Calculated properties

| Crystal | Space group | Case | Functional | Remark | Calculated band gap [eV] | measured |
|---|---|---|---|---|---|---|
| alpha-Cl9Cs3Sb2 | P-3m1, no. 164 | - | r2SCAN+rVV10 | - | 2.44 | optical gap 2.86 eV (295 K, UV-vis absorption) |
| triclinic FeO10Tm4V | P1, no. 1 | - | r2SCAN+U | 4f levels left out | 1.62 | - |
| orthorhombic Al4GaN5 | Immm, no. 71 | pressurized to 6 GPa | GGA-PBEsol | - | 3.20 | - |
| ZnN6 | C2 | +1.6% biaxial strain in the (010) plane | r²SCAN | - | 3.78 | - |
| monoclinic CaO13P3Sn3 | P2_1/m, no. 11 | - | HSE | - | 0.00 | - |
| Ba2NdMoO6 | P-1 | - | HSE | 4f levels left out | 1.26 | - |
| orthorhombic Pb3Se5Sn2 | Immm, no. 71 | - | r²SCAN | doubtful: the gap is so narrow that the bands may be crossed or inverted | 0.14 | - |
| orthorhombic AgAlO2 | Pna2_1, no. 33 | +3% strain applied along the [001] axis | r²SCAN | - | 1.30 | unstrained AgAlO2 (Pna21): band gap 2.83 eV |
| orthorhombic Co2InSr2 | Immm, no. 71 | spin-polarized, FM | r²SCAN | - | 0.00 | - |
| Ba4ZrO6 | R-3c | - | r²SCAN | - | 3.59 | - |
| rhombohedral In2NTi2 | R-3m, no. 166 | - | r2SCAN+rVV10 | - | 0.00 | - |
| Os2NBr8 | C2/m | - | HSE | - | 0.79 | - |
| C9H9ClO3 | P21 | at 1.5 GPa | HSE06+D3(BJ) | - | 4.18 | - |
| AuBa2Sb | - | (110) film, thickness t ≈ 12 Å (ordered-cell indices) | r²SCAN | - | 0.68 | - |
| β-AsRh2 | - | - | GGA-PBEsol | - | 0.00 | - |
| triclinic Mn2O20Ta6Zn3 | P1, no. 1 | - | r2SCAN+U | - | 2.10 | - |
| orthorhombic Co2InY | Pmma, no. 51 | (001)-oriented surface, thickness t = 14.1 Å | r²SCAN | - | 0.00 | - |
| stannite CuZn2InS4 | I-42m | - | TASK | - | 1.90 | - |
| tetragonal FO4SeTl3 | I4/mcm, no. 140 | +2.4% strain applied along the [001] axis | vdW-DF | - | 2.97 | - |
| trigonal S6Se4Sn3Ta2 | P3m1, no. 156 | pressurized to 1.5 GPa | GGA-PBEsol | - | 0.00 | - |
| Ti6Ga2P | P-62m | - | r²SCAN | - | 0.00 | - |
| monoclinic Hf4Ni2PdPtSi4 | Pm, no. 6 | - | HSE03 | - | 0.74 | - |
| monoclinic AsCuO6Sb | C2/c, no. 15 | - | HSE | - | 3.60 | - |
| hexagonal HgO | P6_3mc, no. 186 | - | WC | - | 0.00 | HgO (Pnma): band gap 1.9 eV (powder) |